* strontium orthosilicate [I4/mmm, tetragonal]: WC c<sub>33</sub> 252.4 GPa, c<sub>44</sub> 74.27 GPa, VRH Poisson's ratio 0.248, longitudinal wave speed c<sub>L</sub> in a polycrystal 6.893 km s⁻¹, aggregate shear-wave velocity V<sub>S</sub> 3.987 km s⁻¹, θ<sub>D</sub>^el 576.0 K
* Cu<sub>4</sub>S<sub>5</sub> [I-42m, tetragonal]: r2SCAN+rVV10 net magnetization 0.0 μ_B/atom
* tugtupite (AlBeClNa<sub>4</sub>O<sub>12</sub>Si<sub>4</sub>): r²SCAN electron Fröhlich parameter α<sub>e</sub> 2.63, electron polaron binding energy E<sub>p</sub> 175 meV, m*<sub>pol</sub> (electron) 0.87 m_0, hole Fröhlich coupling constant 11.9, mean LO phonon frequency ω<sub>LO</sub> 64 meV
* P63/mcm Ti5Si3(10-10) on P-31m Ta2N(10-10): r2SCAN+rVV10 work of separation 4.57 J/m², shortest interfacial contact distance 2.05 Å, ΔΦ (Ti<sub>5</sub>Si<sub>3</sub> relative to Ta<sub>2</sub>N) -0.61 eV
* Ba<sub>2</sub>N<sub>3</sub>Ta [Cmcm, orthorhombic]: r²SCAN average Bader volume per Ba atom 27.2 Å3, average Bader volume per Ta atom 12.7 Å3, average Bader volume per N atom 19.8 Å3
* Ag4LaY [F-43m]: PET-OMAD-S (machine-learned potential) arithmetic mean of the Voigt and Reuss shear moduli 16.93 GPa, isotropic Young's modulus in the Voigt–Reuss–Hill (VRH) scheme 47.08 GPa, c<sub>11</sub> 90.06 GPa, c<sub>12</sub> 62.43 GPa, c<sub>44</sub> 19.39 GPa, VRH Poisson's ratio 0.391
* tetragonal rutile tin dioxide, substitutional arsenic impurity at the tin site: HSE (1+/0) thermodynamic transition level below the conduction band edge 0.03 eV
* lanthanum disilicate [P2<sub>1</sub>/c, monoclinic]: r2SCAN shifted to the HSE06 gap direct absorption onset at α = 1 μm⁻¹ 6.78 eV, calculated E<sub>onset</sub> − E<sub>g</sub> 0.49 eV, direct absorption onset at α = 10 μm⁻¹ 7.02 eV, linear absorption coefficient (direct transitions, 589 nm) 0.00 per μm, ideal PCE at 0.5 μm absorber thickness (direct transitions only) 0.0 %
* chalcopyrite silver gallium telluride, -3% biaxial strain in the (110) plane: HSE length of lattice vector a 6.373 Å, lattice parameter c 11.78 Å, volumetric mass density 6.018 g/cm³, nearest-neighbor distance averaged over all atoms 2.644 Å, minimum first-shell distance around Te 2.606 Å, maximum distance from Te to its first-shell neighbors 2.789 Å [observed: unstrained AgGaTe2 (chalcopyrite, I-42d): a = 6.29, c = 11.95 Å (298 K), density = 6.05 g/cm³ (X-ray)]
* (01-12)-oriented Cs<sub>2</sub>F<sub>6</sub>KV surface [R-3m, rhombohedral], a half-occupied layer of Cs termination above F: r2SCAN+U change in distance of the outermost Cs atoms from the slab midplane on relaxation -0.30 Å
* Ca2Pt4Zn3 [Cmce]: r²SCAN interband imaginary permittivity ε″ at 3 eV 11, interband imaginary permittivity ε″ at 5 eV 5.2
* Ge<sub>2</sub>HgMgP<sub>4</sub> [I-4, tetragonal]: r2SCAN+rVV10 volume 22 Å^3/atom
* Na3Ni2PtO6 [C2/m]: r2SCAN+U net magnetization 0.2 μ_B/atom
* B<sub>3</sub>NiV [Cmcm, orthorhombic]: r²SCAN (remark: metallic, and in good metals electrons carry most of the heat) bulk-to-shear modulus ratio 1.54, compressional wave velocity 9.43 km s⁻¹, shear-wave speed c<sub>s</sub> 5.56 km s⁻¹, mean sound velocity v<sub>m</sub> 6.16 km s⁻¹, Debye temperature θ<sub>D</sub> 924 K, amorphous limit of the lattice thermal conductivity 2.9 W/(m K)
* AuBaBi [P6<sub>3</sub>/mmc, hexagonal]: r2SCAN+rVV10 g(E<sub>F</sub>) 0.038 per eV per atom
* O_i at the TiSi(111)/Si(001) interface, 0.56×10¹⁴ per cm²: r²SCAN (remark: another sort of site lies lower; an idealized interface; this method failed its lab check) energy change on moving the impurity from bulk silicon to the interface -0.78 eV, ΔE<sub>seg</sub> (TiSi bulk → interface) -1.96 eV, n-SBH shift relative to the undoped interface 0.01 eV
* AuGdSi [P6<sub>3</sub>/mmc, hexagonal]: HSE calculated electronic band gap 0.0 eV
* L12 NbRu3 [Pm-3m], -2.4% biaxial strain in the (111) plane: HSE lowest zone-center optical phonon frequency (negative if imaginary) 138.2 cm^-1
* Mo<sub>4</sub>Ta<sub>5</sub>V [P4/mmm, tetragonal]: r²SCAN average QTAIM charge of Ta 0.42 e, average QTAIM charge of V 0.27 e, average QTAIM charge of Mo -0.60 e
* Sn3TeSeS [P21/m], electrons: HSE06 + SOC (S²σ/τ)_max at T = 300 K 4.1 ×10¹⁰ W/(m K² s), (S²σ/τ)_max at T = 600 K 15 ×10¹⁰ W/(m K² s), (S²σ/τ)_max at T = 900 K 29 ×10¹⁰ W/(m K² s)
* keutschite (AgCu2AsS4), Mg-on-Cu substitution (Mg(Cu)), in the growth that favours it most: r2SCAN with HSE06 band edges charge-state +1 formation energy (E<sub>F</sub> at the VB maximum) 0.15 eV, charge-state 0 formation energy (E<sub>F</sub> at the VB maximum) 1.34 eV
* tin(II) bromide [Pnma, orthorhombic], +1.5% uniaxial strain along [001]: GW (G0W0@r2SCAN) calculated electronic band gap 3.6 eV [observed: unstrained SnBr2 (Pnma): band gap = 3.4 eV (powder, 300 K, diffuse reflectance)]
* Mn<sub>2</sub>O<sub>9</sub>PuSr<sub>3</sub> [C2/m, monoclinic]: r2SCAN+U electron effective mass along [10−1] 0.21 m_0, electron effective mass along an axis tilted 18 degrees from [101] 22 m_0, b-axis electron effective mass 43 m_0
* BaGa<sub>2</sub>Te<sub>4</sub> [I422, tetragonal]: r2SCAN+rVV10 volume 35 Å^3/atom
* Au<sub>4</sub>Cr<sub>3</sub>Pt [P2/m, monoclinic]: GGA-PBEsol aggregate shear-wave velocity V<sub>S</sub> 1.790 km s⁻¹, θ<sub>D</sub>^el 240.7 K
* Ir<sub>4</sub>ScSn<sub>3</sub>Sr<sub>2</sub> [P-4m2, tetragonal]: r²SCAN real part of the dielectric function at 633 nm 0.68, imaginary permittivity ε″ at 633 nm 15
* silane [C2/c, monoclinic]: HSE06+BSE E<sub>B</sub> of the lowest-lying direct exciton 1.921 eV, lowest dipole-allowed exciton energy 6.039 eV, strong-absorption onset (α = 10 μm⁻¹) 5.923 eV, reflectivity R(λ = 589 nm) 7.170 %, refractive index at 589 nm 1.731
* La3Fe2Sn4 [C2/m]: r²SCAN logarithmic volume derivative of the magnetic moment 0.39, incompressibility K 62.6 GPa
* CdMg<sub>2</sub>Se<sub>2</sub>Te [Cmc2<sub>1</sub>, orthorhombic]: r2SCAN+rVV10 root-mean-square displacement of tellurium atoms along a at 298 K 0.120 Å, root mean square displacement (RMSD) of Te along the crystallographic b axis at 298 K 0.127 Å, square root of the c-axis mean-square displacement (MSD) of Te at 298 K 0.132 Å, root-mean-square displacement of selenium atoms along a at 298 K 0.122 Å, root mean square displacement (RMSD) of Se along the crystallographic b axis at 298 K 0.119 Å, square root of the c-axis mean-square displacement (MSD) of Se at 298 K 0.123 Å
* ScSnTe [P4/nmm, tetragonal]: r2SCAN+rVV10 average interband contribution to Im(ε) in the 800–2500 nm range 14
* BaPt3Ag2 [P6/mmm]: r²SCAN Fermi-level DOS including spin-orbit effects 0.33 per eV per atom
* CaLaPd<sub>4</sub> [F-43m, cubic]: r²SCAN modulus of rigidity 35.9 GPa, Young's modulus (Y) 96.9 GPa, ν 0.35, volumetric mass density 8.61 g/cm³, incompressibility K 109 GPa, universal anisotropy 0.58